Computed values

With HSE06+D3, we obtain for Bi₅SbS₄Te₅ (space group No. 156) (+2% biaxial strain in the (0001) plane) an a-axis length of 4.276 Å, a c of 29.38 Å, a mass density of 6.899 g/cm³, a mean NN distance of 2.933 Å, a distance from tellurium to the closest atom in its first coordination shell of 2.975 Å and a maximum first-shell bond length around tellurium of 3.249 Å.

With r2SCAN, we obtain for Ni₂AgZnF₈ (space group No. 65) (remark: not the ground state) an a-axis length of 6.666 Å, a lattice parameter b of 6.710 Å and a c of 6.425 Å.

With r2SCAN, we obtain for a Te-on-S substitution (Te_S) (site 2 of 3) in Cu₃AsS₄ (space group No. 31) (1 in 16) an a-axis length of 7.434 Å, a lattice parameter b of 6.454 Å, a c of 6.193 Å, an average distance from the dopant site to its 4 nearest neighbors of 2.524 Å and a lattice volume change on a per-atom basis of 2.622 %.

With r2SCAN, we obtain for PbCd₃Se₃Te (space group No. 25) (-1.5% biaxial strain in the (010) plane) an a-axis length of 4.412 Å, a lattice parameter b of 9.330 Å, a c of 6.344 Å, a mass density of 5.781 g/cm³, a mean NN distance of 2.706 Å and a distance from selenium to the closest atom in its first coordination shell of 2.637 Å.

Experimentally, TmNi2B2C (I4/mmm) has a = 3.487, c = 10.586 Å (295 K, neutron diffraction). With revPBE+D3, we obtain for TmNi2B2C (space group I4/mmm) an a-axis length of 3.453 Å and a c of 10.401 Å.

With HSE06, we obtain for a 2D sheet of WMoS₂Te₂ an a-axis length of 3.332 Å, a lattice parameter b of 5.773 Å and an out-of-plane distance between the outermost atoms of 3.353 Å.

With PBEsol, we obtain for TaTiMn₄B₂ (space group No. 38) (+1.6% uniaxial strain along [100]) an a-axis length of 6.703 Å, a lattice parameter b of 2.910 Å, a c of 8.699 Å, a mass density of 9.202 g/cm³, a mean NN distance of 2.161 Å and a distance from boron to the closest atom in its first coordination shell of 2.090 Å.

Calculations on CS₂ (space group No. 62) with r2SCAN+D3(BJ) (remark: doubtful) yield an a-axis length of 8.402 Å.

Experiment gives C26H26S2 (P-1) a = 4.584, b = 9.223, c = 12.488 Å (single crystal, 120 K, single-crystal X-ray diffraction, on the paper's own axes). Calculations on C₂₆H₂₆S₂ (space group No. 2) (at 1 GPa) with r2SCAN+D3(BJ) yield an a-axis length of 4.355 Å, a lattice parameter b of 9.072 Å, a c of 11.93 Å, a mass density of 1.467 g/cm³, a mean NN distance of 1.168 Å and a distance from carbon to the closest atom in its first coordination shell of 1.081 Å.

Calculations on Hg₂PbBi₅ (space group No. 8) with PBEsol yield an a-axis length of 9.710 Å, a lattice parameter b of 8.878 Å, a c of 6.906 Å, a mass density of 11.77 g/cm³, a mean NN distance of 3.117 Å and a lattice angle β of the conventional cell of 128.4 deg.

With PBEsol, we obtain for Mn₄CrSe₈ (space group No. 166) an a-axis length of 7.036 Å and a c of 17.97 Å.

In the lab, PdTe2 (P-3m1) shows a = 4.037, c = 5.126 Å (Cd(OH)2 type, 293 K, X-ray powder diffraction). With rev-vdW-DF2, we obtain for PdTe2 (space group P-3m1) an a-axis length of 4.076 Å and a c of 5.156 Å.

Measurements on GaBr2 (phase not stated) at ambient pressure find a density of 3.471 g/cm³. With r2SCAN+rVV10, we obtain for GaBr₂ (space group No. 12) (at 6 GPa) an a-axis length of 9.183 Å, a lattice parameter b of 6.650 Å, a c of 5.203 Å, a mass density of 4.927 g/cm³, a mean NN distance of 2.332 Å and a distance from bromine to the closest atom in its first coordination shell of 2.288 Å.

Calculations on KLaBr₄ (space group No. 123) with HSE06 yield an a-axis length of 5.152 Å, a c of 7.838 Å, a mass density of 3.973 g/cm³ and a mean NN distance of 3.156 Å.

Calculations on Sr₃Bi₂O (space group No. 63) with r2SCAN yield an a-axis length of 3.873 Å, a lattice parameter b of 25.81 Å, a c of 7.473 Å, a mass density of 6.197 g/cm³, a mean NN distance of 2.745 Å and a shortest interatomic contact of 2.320 Å.

Calculations on weberite-type La3TaO7 (space group Cmcm) (-0.5% uniaxial strain along [100]) with r2SCAN yield an a-axis length of 11.14 Å, a lattice parameter b of 7.596 Å, a c of 7.792 Å, a mass density of 7.147 g/cm³, a mean NN distance of 2.159 Å and a distance from tantalum to the closest atom in its first coordination shell of 1.990 Å.

With r2SCAN, we obtain for ordered CdS₀.₇₅Se₀.₂₅ (space group No. 139) an a-axis length of 5.517 Å, a c of 11.02 Å, a mass density of 6.189 g/cm³, a mean NN distance of 2.727 Å, a distance from cadmium to the closest atom in its first coordination shell of 2.682 Å and a maximum first-shell bond length around cadmium of 2.826 Å.

Calculations on AgAlSiTe₄ (space group No. 82) with r2SCAN yield an a-axis length of 6.165 Å, a c of 11.47 Å, a mass density of 5.129 g/cm³ and a mean NN distance of 2.591 Å.

Calculations on Zr₂Co₂Sn (space group No. 65) with PBEsol yield an a-axis length of 3.856 Å, a lattice parameter b of 13.38 Å, a c of 3.298 Å, a mass density of 8.179 g/cm³ and a mean NN distance of 2.552 Å.

In the lab, SrHfO3 (Pnma) shows a = 4.069 Å (perovskite, pseudocubic cell, on the paper's own axes). With r2SCAN, we obtain for SrHfO3 (space group Pnma) an a-axis length of 5.782 Å, a lattice parameter b of 8.145 Å and a c of 5.759 Å.

With r2SCAN, we obtain for Ba₆InGaO₁₀ (space group No. 121) (+1.5% biaxial strain in the (001) plane) an a-axis length of 7.352 Å, a c of 12.02 Å, a mass density of 5.974 g/cm³, a mean NN distance of 2.274 Å, a distance from indium to the closest atom in its first coordination shell of 2.029 Å and a maximum first-shell bond length around indium of 2.029 Å.

With r2SCAN, we obtain for Cs₂ZnF₅ (space group No. 123) (-1% biaxial strain in the (001) plane) an a-axis length of 6.362 Å, a c of 4.165 Å, a mass density of 4.197 g/cm³, a mean NN distance of 2.213 Å, a distance from cesium to the closest atom in its first coordination shell of 3.087 Å and a maximum first-shell bond length around cesium of 3.181 Å.

With r2SCAN+D3(BJ), we obtain for InGa₂TeSe₂ (space group No. 156) an a-axis length of 3.953 Å, a c of 24.92 Å, a mass density of 5.316 g/cm³, a mean NN distance of 2.563 Å, a distance from tellurium to the closest atom in its first coordination shell of 2.629 Å and a maximum first-shell bond length around tellurium of 2.632 Å.

With r2SCAN, we obtain for Sc₆Bi₂SbS₃ (space group No. 12) an a-axis length of 6.748 Å, a lattice parameter b of 11.69 Å, a c of 6.982 Å, a mass density of 5.769 g/cm³, a mean NN distance of 2.718 Å and a lattice angle β of the conventional cell of 108.8 deg.